Within r2SCAN meta-GGA, Ba5Bi3O (Fmmm) is found to have a total magnetic moment per atom of 0.00 μB per atom.
ScS (P6_3/mmc) was studied in r2SCAN meta-GGA, where its shear modulus μ equals 65 GPa and its elastic modulus equals 163 GPa.
Within r2SCAN meta-GGA, TiFeP (P2_1/m) is found to have a titanium 3d occupation number per atom of 3.1, a Ti 3d-band center vs. EF (occupied states) of -2.64 eV, an iron 3d occupation number per atom of 6.9, a Fe 3d-band center vs. EF (occupied states) of -2.73 eV, a phosphorus 3p occupation number per atom of 3.9 and a P 3p-band center vs. EF (occupied states) of -5.30 eV.
Within r2SCAN+rVV10, K3Ce3MnS8 (R-3m) is found to have a site-projected magnetic moment of Ce of 0.44 μ_B and a site-projected magnetic moment of Mn of 4.40 μ_B.
The F_{O}-Cl_{O} associate in beta-Ga2O3 (C2/m) was studied in PBE0, where its pair binding energy (Cl_{O}^+1 + F_{O}^+1 ⇌ (Cl_{O}–F_{O})^+2, energy released on pairing) equals -0.22 eV.
Positive charge carriers (holes) in CaPtGe2 (Immm) was studied in HSE06 + spin-orbit coupling, where its Seebeck coefficient S at T = 900 K and doping concentration 1e+18 cm⁻³ equals -9 μV K⁻¹, its Seebeck coefficient S at T = 900 K and doping concentration 1e+19 cm⁻³ equals -9 μV K⁻¹, its Seebeck coefficient S at T = 900 K and doping concentration 1e+20 cm⁻³ equals -10 μV K⁻¹ and its Seebeck coefficient S at T = 900 K and doping concentration 1e+21 cm⁻³ equals -13 μV K⁻¹.
C4O2Se4 (P2_1/c) was studied in rVV10, where its average electron effective mass equals 1.73 m₀.
La6Co3Cu (P21/m) was studied in r2SCAN meta-GGA, where its average volume per atom equals 27.2 A^3/atom.
In2O3 (Pnma) was studied in HSE06 hybrid DFT, where its calculated smallest direct gap equals 1.74 eV and its calculated band gap including spin-orbit coupling equals 1.68 eV. As measured, In2O3 (Ia-3) has a band gap of 2.95 eV (ceramic, diffuse reflectance). As measured, In2O3 (cubic, Ia-3) has a band gap of 2.8 eV.
Cu2As2O7 (C2/c) was studied in r2SCAN+U, where its total magnetic moment per atom equals 0.00 μB per atom.
Within r2SCAN meta-GGA, Ba3Ti3O6(BO3)2 (P-62m) is found to have an energy offset between the first and second valence bands of 0.00 eV.
Fe6AlGe (Pmmn) was studied in r2SCAN meta-GGA, where its formation energy equals -0.10 eV per atom.
Within r2SCAN meta-GGA, AgGa (P-6m2) is found to have a reflectivity for light of wavelength 450 nm of 76 %, a reflectivity for light of wavelength 550 nm of 81 %, a reflectivity for light of wavelength 633 nm of 82 % and a reflectivity for light of wavelength 650 nm of 82 %.
The Vac_{N}-Vac_{B} associate in BN (F-43m) was studied in HSE06 hybrid DFT (remark: v_B(-3) may not be converged; v_N can rearrange into a lower defect), where its pair binding energy (Vac_{B}^-3 + Vac_{N}^+1 ⇌ (Vac_{B}–Vac_{N})^-2, energy released on pairing) equals 4.07 eV.
Pt2Rh3Al5 (P4/mmm) was studied in mBEEF (remark: doubtful: it includes the strain energy of another functional's geometry), where its formation energy equals -1.22 eV per atom.
Within r2SCAN shifted to the HSE06 gap, KBaScF6 (P-31c) is found to have an ordinary refractive index at 589 nm of 1.44 and a refractive index n in the crystallographic c direction at λ = 589 nm of 1.43.